Computed values

According to PBE, B2 LuIr has a mass density of 16.08 g/cc, an atomisation energy per atom of 6.64 eV per atom and a DOS at E_F of 0.36 per eV per atom.
According to r2SCAN+U, AgFePdF6 (space group Pmma) has a computed E_g of 1.33 eV.
According to r²SCAN, Li2Mn(SO4)F2 (space group P-1) has a maximum local moment m_max of 4.17 Bohr magnetons, a magnetic polarization J of 0.00 T and a min(E_non-FM) − E_FM of -4 meV per magnetic atom.
At the r²SCAN level, ScZrON (space group P4/mmm) shows a formation energy of -2.50 eV per atom.
According to r²SCAN, YPtSi3 (space group I4mm) has a logarithmic moment ω_log of the Eliashberg spectral function at the r2SCAN level of 15.5 meV, an intrinsic London penetration depth calculated with r²SCAN of 52 nm, a clean-limit coherence length (r2SCAN) of 107 nm, a superconducting gap variation over the Fermi surface (r2SCAN) of 57 % and a r2SCAN product λ⟨ω²⟩ of EPC constant and mean square phonon frequency of 372 meV².
According to our DFT code (r2SCAN), SnS with Na impurities at 10^18.68 cm⁻³, grown at 340 °C under conditions corresponding to 1 on a scale from anion-poor (0) to anion-rich (1) (remark: an upper limit) has a log₁₀ of the charge carried by compensating defects in e per cm³ of 12.
At the r2SCAN+rVV10 level, NaNi2O4 (space group R-3m) shows a computed E_g of 0.05 eV.
According to r2SCAN+U, CaCo4O5 (space group Cmc21) has a mean atomic volume of 12.8 Å³ per atom.
According to PBE, ScInN2 (space group P-4m2) ((001) biaxial strain, ε = -1%) has an average electron effective mass of 0.27 m0.
According to anisotropic Eliashberg theory in PBEsol, ThSnPo (space group I4/mmm) has a superconducting transition temperature from anisotropic Eliashberg theory of 0.0 K.
At the r²SCAN level, CaIrSb (space group Pnma) shows a formation energy of -0.76 eV per atom.
At the VASP (PBE+U) level, Ga23In13N36:Ba (10 nm thick) shows a defect level position above E_v of 0.9486 eV, a log10 of the SRH recombination lifetime of -7.54 s and a log₁₀ η_int at 10 A/cm² of 0.556 %.
At the LDA level, Ba2EuS6 (space group C2) shows a TDDFT absorption depth at 30.4 nm of 67.3 nm, a TDDFT absorption depth at 58.4 nm of 9.7 nm, a reflectivity at 30.4 nm (TDDFT) of 0.55 %, a reflectivity at 58.4 nm (TDDFT) of 10.3 % and a ratio of the absorption depth at 30.4 nm to that at 58.4 nm of 7.0.
According to PBEsol, a neutral Ge vacancy (site 1 of 3) in Ge3Si3N8 (space group Pm) (28-atom cell) has a total spin magnetic moment of the cell of 3.988 Bohr magnetons and a largest local magnetic moment (spin contribution) of 0.648 Bohr magnetons.
At the HSE06 level, thorium nitride fluoride (space group P4/nmm) shows a ΔE vs. competing phases of -129 meV per atom.
According to r2SCAN+rVV10, TlC2O2 (space group Fmmm) has a mass density of 5.25 g/cc, a ΔE vs. competing phases of 315 meV per atom and an atomisation energy per atom of 5.33 eV per atom.
At the r²SCAN level, Os2Ir3Be4 (space group I4/mmm) shows a mass density of 16.37 g/cc, an atomisation energy per atom of 6.32 eV per atom and a DOS at E_F of 0.43 per eV per atom.
At the SCAN level, CsAu3Te2 (space group P-3m1) (same cell size and shape as CsAu3Se2) shows a hole eff. mass (directional harmonic avg.) of 0.483 m0.
According to at 0 K, the Pockels tensor, WB2O6 (space group C2/c) has a maximum clamped Pockels coefficient r^S of 0.00 pm/V, a clamped n³r/ε in the optimal direction (ε parallel to the applied field) of 0.00 pm/V and a largest n³r at constant strain of 0.00 pm/V.
According to r2SCAN+D4, SiI2 (space group R-3m) has a formation energy of -0.03 eV per atom.
At the r²SCAN level, CdTi2S4 (space group Fd-3m) shows a total magnetic moment per atom of 0.29 μ_B/atom.
According to PET-OMat-S (machine-learned potential), delafossite ScCuO2 (space group R-3m) has a mean phonon thermal conductivity κ_ph at a temperature of 300 K of 22.59 W m⁻¹ K⁻¹, a 300 K lattice thermal conductivity (LTC) transverse to the c axis of 16.44 W m⁻¹ K⁻¹, a c-axis lattice thermal conductivity at 300 K of 34.89 W m⁻¹ K⁻¹ and a κ_l,avg (300 K, no isotope scattering) of 23.23 W m⁻¹ K⁻¹.
According to PBEsol, CsNaS (space group P4/nmm) (at 0.5 GPa) has a cell length a of 4.711 Å, a lattice parameter c of 7.763 Å, a mass density of 3.624 g/cc, a mean nearest-neighbour (NN) spacing of 3.037 Å, a shortest bond length from Na to its first coordination sphere of 2.808 Å and a maximum first-shell Na–neighbour separation r_max of 2.808 Å. In experiments on CsNaS (P4/nmm) at ambient pressure, a = 4.821, c = 7.856 Å (diffraction).
According to r²SCAN, TiCoRuGe (space group F-43m) has a mass density of 8.85 g/cc, a ΔE vs. competing phases of 86 meV per atom, an atomisation energy per atom of 5.44 eV per atom and a DOS at E_F of 0.34 per eV per atom.
At the r²SCAN level, zirconium molybdate (space group P-3m1) shows a rigidity modulus of 12 GPa and a Young's modulus E of 32 GPa.
According to PBE, NdMo2SiN (space group Cmcm) (remark: 4f moments left out) has a total magnetic moment per atom of 0.00 μ_B/atom.
According to r2SCAN+D4, CNBr3 (space group Pnma) has a total magnetic moment per atom of 0.00 μ_B/atom.
At the r²SCAN level, pyrochlore-type scandium disilicate shows a mass density of 4.28 g/cc, a ΔE vs. competing phases of 68 meV per atom and an atomisation energy per atom of 6.76 eV per atom. In the lab, it shows a density of 4.28 g/cm³ (pyrochlore).
According to MEAM (force field), B1 titanium monocarbide ((110) biaxial strain, ε = +1.6%) has a lowest zone-center optical phonon frequency (negative if imaginary) of 677.4 cm⁻¹.
According to HSE06, MnRuO3 (space group R-3) has a computed minimum vertical gap between the valence and conduction bands of 1.18 eV and a mass density of 6.17 g/cc.
At the r2SCAN+rVV10 level, tetragonal BaO2 (space group I4/mmm) shows a mass density of 5.74 g/cc, a ΔE vs. competing phases of -218 meV per atom and an atomisation energy per atom of 4.81 eV per atom. In experiments on it, the density is 5.43 g/cm³ (tetragonal).
According to r²SCAN, YMnNi (space group Imma) has a formation energy of -0.23 eV per atom.